DFT results

crystal, space group, theory, result, lab value
UGeO4, I41/a, r²SCAN+U, shear modulus μ 73 GPa; Young's modulus 194 GPa, -
Ba2CaP2, P21/c, r²SCAN+rVV10, shear modulus μ 14.8 GPa; Young's modulus 39.0 GPa; ν 0.32; density 3.78 g/cm^3; bulk modulus under hydrostatic loading 35.9 GPa; universal anisotropy 0.42, -
NdRuSi2, "P21/m, monoclinic", DFT-r2SCAN, shear modulus μ 66.8 GPa; Young's modulus 172 GPa; ν 0.29; density 6.77 g/cm^3; bulk modulus under hydrostatic loading 133 GPa; universal anisotropy 0.71, -
TiAgZnIn, "P4mm, tetragonal", DFT-r2SCAN, shear modulus μ 46.1 GPa; Young's modulus 120 GPa; ν 0.30; density 7.99 g/cm^3; bulk modulus under hydrostatic loading 101 GPa; universal anisotropy 0.22, -
C20H32CdN4O6S2, P-1, r²SCAN+rVV10, shear modulus μ 7.3 GPa; Young's modulus 19.1 GPa; ν 0.30; density 1.78 g/cm^3; bulk modulus under hydrostatic loading 15.1 GPa; universal anisotropy 2.7, -
SmMn2Si2, "I4/mmm, tetragonal", DFT-r2SCAN, shear modulus μ 69.3 GPa; Young's modulus 167 GPa; ν 0.20; density 6.06 g/cm^3; bulk modulus under hydrostatic loading 93.9 GPa; universal anisotropy 0.04, -
4H-strontium manganite, -, r²SCAN+U, shear modulus μ 81.5 GPa; Young's modulus 205 GPa; ν 0.26; density 5.42 g/cm^3; bulk modulus under hydrostatic loading 140 GPa; universal anisotropy 0.27, "bulk modulus 115.6 GPa (4-layer polytype, powder, synchrotron XRD in diamond anvil cell)"
V3SiO6, "I41/amd, tetragonal", r²SCAN+U, shear modulus μ 72 GPa; Young's modulus 186 GPa, -
MgInAsTe, "Pmn21, orthorhombic", r²SCAN+rVV10, shear modulus μ 19 GPa; Young's modulus 50 GPa, -
Cd2Ge2Sb3P, C2, r²SCAN+rVV10, shear modulus μ 26 GPa; Young's modulus 67 GPa, -
rutile titanium dioxide, -, r²SCAN+U, shear modulus μ 121 GPa; Young's modulus 310 GPa, "shear modulus 109.48 GPa (rutile, single crystal, 298 K, Hill average from single-crystal constants, Brillouin scattering), Young's modulus 283 GPa (rutile, ceramic)"
Pr3Tl, "Pm-3m, cubic", DFT-r2SCAN, shear modulus μ 23.0 GPa; Young's modulus 58.2 GPa; ν 0.26; density 8.19 g/cm^3; bulk modulus under hydrostatic loading 41.1 GPa; universal anisotropy 0.13, -
Sc3PtGa5, "P-62m, hexagonal", DFT-r2SCAN, shear modulus μ 73.4 GPa; Young's modulus 180 GPa; ν 0.23; density 7.19 g/cm^3; bulk modulus under hydrostatic loading 110 GPa; universal anisotropy 0.17, -
Ca3VO4, "I4/mmm, tetragonal", r²SCAN+U, shear modulus μ 87 GPa; Young's modulus 212 GPa, -
ordered Mg0.25Cd0.75SeO3, "P-1, triclinic", DFT-r2SCAN, shear modulus μ 24.5 GPa; Young's modulus 63.0 GPa; ν 0.29; density 4.90 g/cm^3; bulk modulus under hydrostatic loading 48.4 GPa; universal anisotropy 0.26, -
LaRhPdSn, "P-3m1, trigonal", DFT-r2SCAN, shear modulus μ 31.5 GPa; Young's modulus 84.0 GPa; ν 0.33; density 8.92 g/cm^3; bulk modulus under hydrostatic loading 80.3 GPa; universal anisotropy 0.21, -